Simulation summary

With r2SCAN, we obtain for a neutral Nb vacancy in Ba3 Mg1 Nb2 O9 [P-3m1, trigonal] (Nb-rich) a unrelaxed formation energy of 19.07 eV and a change of net moment of 1 μB. Calculations on F8 In2 Sn3 [C2/c, monoclinic] with r2SCAN+rVV10 yield an energy above hull of 110 meV/atom, a cohesive energy of 3.96 eV/atom, a density of 4.30 g/cm³ and a formation energy with spin-orbit coupling of -2.193 eV/atom. With r2SCAN, we obtain for Ir1 Ni1 Sc2 [P4/mmm, tetragonal] a shear modulus of 62.3 GPa, a Young's modulus of 163 GPa, a Poisson ratio of 0.31, a density of 8.77 g/cm³, a hydrostatic bulk modulus of 144 GPa and a universal anisotropy index of 0.07. Experiment gives Ca1 Nb2 O4 (Pbcm) a volume of 12.55 Å³/atom (diffraction). Calculations on Ca1 Nb2 O4 [Pmma, orthorhombic] with r2SCAN yield a volume of 12.5 Å³/atom. Calculations on Cl on O's site in In2TeO6 [P321] (site 6g at 0.22 0.46 0.71, in the growth that favours it most) with r2SCAN with HSE06 band edges (remark: further charges may be stable) yield a formation energy with Fermi level in mid gap of 1.05 eV. Calculations on Ag2 Cs2 S4 Ti1 [P4₂/mcm, tetragonal] with r2SCAN+rVV10 yield a quadrupole coupling size (S) of 7.78 MHz and a highest NQR line (S) of 4.08 MHz. Calculations on Ba1 O6 W1 Zr1 [P-31c, trigonal] with r2SCAN yield a bulk modulus of 92 GPa. With r2SCAN, we obtain for a C-for-O substitution neighboring an Y-for-Hf substitution in monoclinic HfO₂ (remark: C_O–Y_Hf(+5) has rearranged away from the named sites; C_O–Y_Hf(+5) may not be converged) a transition level above valence band (+5/+3) of 1.46 eV. Calculations on In2Ta2NbS6 [R32] with r2SCAN yield a volume of 22.5 Å³/atom. Calculations on C15b ZrCu₅ with r2SCAN yield a net moment of 0.00 μB/atom. With r2SCAN, we obtain for eta2-CuAl [C2/m, monoclinic] a resistivity times mean free path along worst axis of 16.2 ×10⁻¹⁶ Ω m². With HSE06, we obtain for C2 Se3 Te1 Y6 [C2/m, monoclinic] a theoretical band gap of 0.00 eV.